AgPoTl (space group Pnma, #62) by r2SCAN+rVV10 => shear modulus 10 GPa, Young's modulus 28 GPa
ordered CoSi0.25Ge0.75 (space group R3, #146), Zn incorporated on the Co sublattice (Zn_Co) (next to 6 Co, 6 Ge and 1 Si), under +1% of biaxial strain in the (0001) plane ({111} on the underlying cubic axes), 12.5% Zn by PBE => lattice parameter a 6.568 Å, length of lattice vector c 8.025 Å, average of the 13 shortest interatomic distances from the doping site 2.667 Å, lattice volume change on a per-atom basis 2.292 %
TiTaO4 (titanium tantalum oxide) (space group I41md, #109), (110) face, 4.7 Å film by PW91 => density of states within about 0.2 eV of the Fermi energy 0.409 states/eV per atom, spin polarisation in the vicinity of the Fermi level 92.48 %, largest on-site spin moment 0.663 μB
BBaCCrO6 (space group R3c, #161) by PBE => largest atom-resolved magnetic moment 2.35 μB, saturation magnetisation μ_0M_s 0.00 T, energy by which FM order is favored over the best competing order 0.0 meV per magnetic atom
Cu2O (copper oxide) (space group Pn-3m, #224), -1% biaxial strain in the (001) plane by WC => reciprocal of the direction-averaged inverse hole effective mass 0.374 m0, energy difference ΔE with respect to the unstrained lattice 0.461 meV/atom, mean biaxial stress (tension positive) -0.408 GPa [measured: unstrained Cu2O (Pn-3m): hole mass = 0.58 m_e (cyclotron resonance)]
delafossite AlCuO2 (space group R-3m, #166) by PET-OMAD-S (machine-learned potential) => Hill shear modulus 76.56 GPa, modulus of elasticity (Hill average) 201.1 GPa, maximum phonon frequency at Γ (simulation cell) 746.8 cm⁻¹, VRH Poisson's ratio 0.314, aggregate compressional wave velocity VP 7.414 km/s, polycrystalline transverse sound velocity 3.864 km/s
intermetallic Mn2FeRhPt2 (space group P4/nmm, #129) by r2SCAN => theoretical density 12.77 g/cm3, decomposition energy ΔEd (compound minus competing phases) 47 meV/atom, E_coh per atom 5.19 eV atom⁻¹, total DOS at the Fermi energy 0.35 per eV per atom
CdSc2O4 (cadmium scandium oxide) (space group Fd-3m, #227) by PBE => static relative permittivity 17.8
HfTiC (space group R3m) by PBEsol => computed band gap 0.00 eV
intermetallic ThGa (space group I41/amd, #141) by PBE => theoretical density 9.72 g/cm3, E_coh per atom 4.97 eV atom⁻¹, total DOS at the Fermi energy 1.10 per eV per atom
WCl3 (space group R-3c) by r2SCAN+U+rVV10 => theoretical density 5.41 g/cm3
crystal of GeO2 grown under hydrogen at 10^0 bar, anion share 0.9 and a temperature of 1300 °C, with gallium doping of 10^18 per cm³ by VASP (PBEsol with hybrid band edges) (remark: hydrogen from H2 or its compound with the anion, whichever gives it the lower chemical potential) => acceptor level above the valence band maximum 0.178 eV
C2SiW (space group P3m1, #156) by PBEsol => E_form 0.29 eV atom⁻¹
TiNbB4 (titanium niobium boride) (space group P6/mmm, #191) by phonons alone in PBEsol, at 300 K => 300 K mean free path of conduction electrons 17.6 nm
intermetallic Ni3Pb (space group Pm-3m, #221) by PET-OMAD-S (machine-learned potential) => aggregate compressional wave velocity VP 4.490 km/s, polycrystalline transverse sound velocity 2.248 km/s, Debye temperature from elastic constants 317.4 K
CdHgS2 (space group Pmn21), (100) surface, 4.2 Å film by GLLB-SC => computed Eg^dir 3.404 eV
Li8O9Sb2 (space group C2/m, #12) by r2SCAN => volume per atom 9.5 Å³/atom
intermetallic LiWIr2 (space group Fm-3m, #225) by r2SCAN => magnetic moment 0.18 μB/atom
ordered Ge0.5Si0.5O2 (001) surface (space group P21/c, #14), 9.4 Å film by HSE06@PBE => computed band gap 4.43 eV
RaPbW2O8 (radium lead tungsten oxide) (space group I-4, #82) by HSE06 => computed band gap 5.06 eV
HfTiN2 (space group P4/mmm), 1 + 1 superlattice by r2SCAN => density of states within about 0.4 eV of the Fermi energy 0.405 states/eV per atom, direction-averaged Drude plasma frequency 7.913 eV, in-plane Drude plasma frequency 7.917 eV, c-axis Drude plasma frequency 7.905 eV, ρ0λ averaged over transport directions 6.323 10⁻¹⁶ Ω m², in-plane ρλ product 6.398 10⁻¹⁶ Ω m²
ordered Cd0.5Zn0.5S (space group Pmc21, #26) by r2SCAN+rVV10 => magnetic moment 0.00 μB/atom
F6SiTl2 (space group Fm-3m, #225) by PBEsol => wavenumber of the lowest-lying optical phonon at the Brillouin zone centre (negative if imaginary) 43.78 cm⁻¹
intermetallic Li4EuYbSn2 (space group P4/mmm, #123) by r2SCAN => incompressibility 37 GPa
ThTe (space group Fm-3m), (100) surface by r2SCAN+rVV10 => work function φ 2.90 eV
intermetallic MoFeCo4Ga2 (space group P4/mmm, #123) by r2SCAN => volume per atom 12.0 Å³/atom
face-centered cubic Ag by PBEsol => volume per atom 16.6 Å³/atom [measured: volume = 17.05 Å³/atom (293 K, diffraction)]
LaPd2P2 (lanthanum palladium phosphide) (space group I4/mmm, #139) by r2SCAN => phonon-limited resistivity along the most conductive direction at 300 K 21.69 μΩ-cm, ρ_max/ρ_min over crystal directions 1.60, electrical resistivity due to phonon scattering at 77 K, calculated with Ziman's formula and the r2SCAN functional 5.20 μΩ-cm, temperature coefficient of resistivity (TCR) due to electron-phonon scattering at 300 K, calculated with r2SCAN 0.36 % per K, Drude relaxation time at 300 K (r2SCAN) 9.2 fs, intraband plasma energy at the r2SCAN level 4.28 eV
OSSc2 (space group R-3m, #166) by r2SCAN => theoretical density 4.03 g/cm3, decomposition energy ΔEd (compound minus competing phases) 162 meV/atom, E_coh per atom 5.97 eV atom⁻¹, total DOS at the Fermi energy 0.13 per eV per atom
hexagonal B2Nb, +2% biaxial strain in the (11-20) plane, other dimensions held by PBE+SOC => density of states within about 0.2 eV of the Fermi energy 0.366 states/eV per atom, average Fermi velocity 7.796 10⁵ m/s
Cs2CuTaS4 (cesium copper tantalum sulfide) (space group Fddd, #70) by r2SCAN+rVV10 => volume per atom 30.1 Å³/atom
Sc2Rh4IrP2 (space group P4/mmm), wavelength: 450, thickness: 10 by PBEsol, from the optical spectrum => Drude plasma frequency 3.80 eV